First-principles data

Ca5Pt3 (I4/mcm) was studied in r2SCAN meta-GGA, where its plasma frequency equals 2.67 eV, its rms electron group velocity at EF equals 4.75 ×10⁵ m/s, its ρλ equals 34.4 ×10⁻¹⁶ Ω m², its minimum plasma frequency equals 2.52 eV, its plasma frequency along the direction where it is highest equals 2.93 eV and its ρλ product along the best axis equals 27.8 ×10⁻¹⁶ Ω m².
Within HSE06 hybrid DFT, LiPbPuCl6 (P-31c) is found to have a computed band gap of 3.53 eV.
Within evGW0@PBEsol, SnSiN2 (Ima2) (at 10 GPa) is found to have a computed min. direct gap of 1.911 eV.
AlFeMn4Li2O8 (Cc) was studied in r2SCAN+U, where its maximum local magnetic moment equals 4.01 Bohr magnetons, its μ_0M_s equals 0.00 T and its energy advantage of parallel spin alignment over the best alternative arrangement equals -139 meV per magnetic atom.
A neutral As-site vacancy (9-fold site) in Rh6ScAs4 (P-6m2) (vs. pure elements, 33 atoms/cell) was studied in MS1 (remark: doubtful: it includes the strain energy of another functional's geometry), where its formation energy equals 2.77 eV.
TiNb2Si2 (P4/mbm) was studied in DFT (PBEsol), where its incompressibility equals 193 GPa.
A (1 1 0) slab of FeMo2B2 (P4/mbm) (a half-occupied layer of B termination above Mo and, on the other side, a half-occupied layer of B termination above Mo2B2) was studied in r2SCAN meta-GGA, where its mean surface energy γ equals 3.45 J m-2 and its isotropic part of the mean tensile surface stress equals 2.9 N/m.
Within r2SCAN meta-GGA, NaAlO2 (Pna21) is found to have a ρ of 2.78 g/cm3, an energy relative to competing phases of -107 meV/atom and a cohesive energy per atom of 5.41 eV per atom. In experiments on it, the density is 2.74 g/cm³ (β).
BaCaSe2 (R3m) was studied in r2SCAN+rVV10, where its electron DOS effective mass equals 1.4 m_e, its effective DOS Nc (T = 300 K) equals 4.2e+19 per cm³, its E_CB2 − E_CB1 equals 1.92 eV, its hole effective mass equals 0.51 m_e, its effective hole mass for density of states calculations equals 0.64 m_e and its valence band effective density of states Nv at room temperature equals 1.3e+19 per cm³.
Within BEEF-vdW, Co3O4 (Fd-3m) is found to have an aggregate shear modulus of 80.5 GPa, a polycrystalline Young's modulus E of 212 GPa, an orientation-averaged Poisson's ratio of 0.317, a C11 of 280 GPa, a C12 of 149 GPa and a C13 of 149 GPa. Experimentally, Co3O4 (Fd-3m) has a shear modulus of 83.7 GPa (polycrystal, 295 K, resonant ultrasound spectroscopy), a Young's modulus of 219 GPa (polycrystal, 295 K, resonant ultrasound spectroscopy) and a Poisson's ratio of 0.308 (polycrystal, 295 K, resonant ultrasound spectroscopy).
Within r2SCAN+U, In2FeSbO7 (Imma) is found to have a Pugh's ductility index (B/G) of 2.35, a longitudinal sound velocity of 6.63 km/s, a transverse elastic wave velocity vt of 3.45 km/s, a mean sound speed of 3.86 km/s, a Debye temperature TD of 508 K and a minimum lattice thermal conductivity κ_min of 1.5 W/(m·K).
Ca6Te5 (C2/m) was studied in r2SCAN+rVV10, where its elastic stiffness C11 equals 66.3 GPa, its elastic stiffness C12 equals 18.3 GPa, its elastic stiffness C13 equals 23.4 GPa, its elastic stiffness C22 equals 65.4 GPa, its elastic stiffness C23 equals 22.9 GPa and its elastic stiffness C33 equals 60.7 GPa.
B replacing Ga in melt-quenched amorphous Ga40O60 was studied in HSE06 hybrid DFT (remark: this method failed its lab check; a learned potential made the glass; the carrier often lies away from the defect), where its site-to-site spread (1σ) of the (+1/0) transition level above the valence band maximum equals 0.16 eV.
Within r2SCAN+rVV10, tetragonal Nb5Te4(100) on a hexagonal LaGa2(0001) substrate is found to have an interface separation energy of 1.45 J m-2, a shortest interfacial contact distance of 3.06 Å and a ΔΦ (film relative to the substrate) of 0.62 eV.
Within HSE06 hybrid DFT, K3NaP2O7 (C2221) is found to have a computed Eg^dir of 6.44 eV and a computed Eg (with SOC) of 6.41 eV.
Within r2SCAN meta-GGA, LaZn2GaGe (P4/nmm) is found to have a Ga quadrupolar coupling constant CQ (absolute value) of 33.9 MHz, a Ga NQR frequency ν_NQR (highest line) of 16.9 MHz, an electric field gradient (EFG) Vzz at germanium nuclei of 2.80 ×10²¹ V/m², an EFG asymmetry parameter η at the Ge site of 0.00, a Ge quadrupolar coupling constant CQ (absolute value) of 13.3 MHz and a Ge NQR frequency ν_NQR (highest line) of 2.21 MHz.
Within HSE06 + spin-orbit coupling, negative charge carriers (e⁻) in ZnCu2SiTe2S2 (C2) is found to have a peak thermoelectric power factor per relaxation time at room temperature of 5.8 ×10¹⁰ W/(m K² s), a peak thermoelectric power factor per relaxation time at 600 K of 22 ×10¹⁰ W/(m K² s) and a peak thermoelectric power factor per relaxation time at 900 K of 43 ×10¹⁰ W/(m K² s).
Within r2SCAN meta-GGA, UPa3Rb4O12 (Im-3m) is found to have a μ_0M_s of 0.035 T.
Within r2SCANh, WZnO4 (C2/m) is found to have a net spin moment of 0.00 μ_B/atom.
SnTiS3 (Pnma) was studied in HSE06 hybrid DFT, where its computed Eg^dir equals 0.84 eV, its computed Eg (with SOC) equals 0.82 eV and its computed SOC-corrected minimum direct gap equals 0.84 eV.
Negative charge carriers (e⁻) in Ge2OF2 (C2/m) was studied in HSE06 + spin-orbit coupling, where its peak thermoelectric power factor per relaxation time at room temperature equals 14 ×10¹⁰ W/(m K² s), its peak thermoelectric power factor per relaxation time at 600 K equals 39 ×10¹⁰ W/(m K² s) and its peak thermoelectric power factor per relaxation time at 900 K equals 55 ×10¹⁰ W/(m K² s).
Sr2Ti4O9F2 (C2/m) was studied in r2SCAN shifted to the HSE06 gap, where its RI (λ = 589 nm, ⊥ ab plane) equals 2.09, its refractive index for 589 nm light polarised parallel to the b-axis equals 2.11 and its n (E ∥ a, λ = 589 nm) equals 2.15.
a trigonal CaMg2Sb2(0001)/tetragonal Ga2AsP(100) [zincblende (110)] stack was studied in r2SCAN+rVV10 with HSE06 band edges, where its VBM of the film relative to the substrate equals 0.605 eV and its CBM of the film relative to the substrate equals 0.0198 eV.
Within HSEsol, CdNaAs (Pbca) is found to have a volume per atom of 21.9 Å³/atom. Experimentally, CdNaAs (Pnma) has a volume of 22.71 Å³/atom (diffraction).